Simulation summary

1. Hg2(H4TeO6)(H6TeO6)·2H2O (P-1), (-111)-oriented surface, terminated by H over H, O and H2O2, from the bulk band edges: HSE06 surface ionization potential 7.4 eV
2. Mg(NH3)2Cl2 (C2/m), Cl vacancy: r2SCAN+rVV10 with HSE06 band edges (remark: The perfect crystal gains by a distortion that a defect or a carrier set off in another calculation, so it is probably unstable at 0 K, and these numbers are for the undistorted form) ZPL energy for hole capture by the 0 charge state 4.69 eV, dFC (hole capture, initial charge state 0) 1.12 eV, mean phonon energy Eph for capture of a hole by the 0 charge state 63 meV, S (Huang–Rhys, lower bound) for h⁺ capture at q = 0 17.8, classical barrier ΔEb for non-radiative hole capture in the 0 charge state 2.83 eV, emission peak energy for radiative hole capture in charge state 0 3.57 eV
3. ErAgGe (P-62m), n-type carriers: r2SCAN with spin–orbit coupling (remark: The undoped crystal's own electrons and holes change the coefficient by 10 μV/K or more up to 10²⁰ per cm³ at 300 K, up to 10²¹ at 600 K and up to 10²¹ at 900 K, and the second set's often at heavier doping and lower temperature too. Those values hang on the overlap, and on giving electrons and holes the same relaxation time. r2SCAN can close a real gap. In the DFT code and without spin-orbit coupling, HSE06 gives these bands no gap) absolute Seebeck coefficient S(T = 600 K) at doping level N = 1e+18 cm⁻³ -15 μV K⁻¹, absolute Seebeck coefficient S(T = 600 K) at doping level N = 1e+19 cm⁻³ -16 μV K⁻¹, absolute Seebeck coefficient S(T = 600 K) at doping level N = 1e+20 cm⁻³ -21 μV K⁻¹, absolute Seebeck coefficient S(T = 600 K) at doping level N = 1e+21 cm⁻³ -28 μV K⁻¹
4. Sr3MgZn2 (P4/mmm): r2SCAN 11 component of the elastic stiffness tensor in Voigt notation 42.3 GPa, 12 component of the elastic stiffness tensor in Voigt notation 15.8 GPa, 13 component of the elastic stiffness tensor in Voigt notation 17.9 GPa, 33 component of the elastic stiffness tensor in Voigt notation 35.8 GPa, 44 component of the elastic stiffness tensor in Voigt notation 21.7 GPa, 66 component of the elastic stiffness tensor in Voigt notation 19.6 GPa
5. Y2PdGe3 (Pmm2): r2SCAN formation energy -0.9 eV atom⁻¹
6. LaAu2InO4 (P-3m1): r2SCAN softest optical mode frequency at q = 0 (negative if unstable) 20.53 cm^-1
7. NaCaNb2O6 (Pmn2_1): r2SCAN theoretical bandgap 0.0 eV
8. Sr3MgV2O9 (P-3m1): r2SCAN density of states effective mass for electrons 1.5 m₀, 300 K effective density of conduction-band states NC 4.5e+19 cm⁻³, gap to the next-higher conduction band 0.08 eV, effective mass (holes) 2.0 m₀, valence-band density-of-states effective mass 4.0 m₀, effective valence band density of states (300 K) 2e+20 cm⁻³
9. V6Mo (R-3), -3% biaxial strain parallel to (0001): r2SCAN density of states within about 0.2 eV of the Fermi energy 1.312 states/eV per atom
10. TlVO(SO4)2 (P2_12_12_1), Cl(O) center, Wyckoff site 4a, x = 0.21, y = 0.23, z = 0.62: r2SCAN with HSE06 band edges (remark: further charges may be stable) (+1/0) level relative to the valence band maximum 1.70 eV, (+1/0) level's depth below the conduction band minimum 1.02 eV
11. glassy Al0.38La0.38Zr0.24O1.62: r2SCAN (remark: a learned potential made the glass) static dielectric constant ε0 18.236
12. Ti4Sb3 (I-43d): r2SCAN DOS at the Fermi level 0.88 per eV per atom
13. BiMgVO5 (P21/c), Mo on V's site: r2SCAN with HSE06 band edges (remark: further charges may be stable) ZPL energy for hole capture by the 0 charge state 3.19 eV, dFC (hole capture, initial charge state 0) 0.98 eV, mean phonon energy Eph for capture of a hole by the 0 charge state 72 meV, S (Huang–Rhys, lower bound) for h⁺ capture at q = 0 13.5, classical barrier ΔEb for non-radiative hole capture in the 0 charge state 1.26 eV, emission peak energy for radiative hole capture in charge state 0 2.22 eV
14. Ni2FeTe4 (C2/m): r2SCAN volume per atom 21 A^3/atom
15. VMnCo4Si2 (R-3m): r2SCAN magnetic moment per atom 1.0 μB per atom
16. KNaNbOF5 (Pna2_1): r2SCAN (remark: without LO-TO splitting) top zone-centre optical mode 955 cm^-1; vs expt.: KNaNbOF5 (P4/nmm): highest zone-centre phonon = 975 cm⁻¹ (ATR infrared spectroscopy)